DFT results

1. anatase (TiO2): PBE volume 11.7 Å³/atom [measured: volume = 11.36 Å³/atom (diffraction)]
2. CNCl (space group Pmmn, #59): optB86b-vdW volume 19.6 Å³/atom [measured: volume = 21.63 Å³/atom (diffraction)]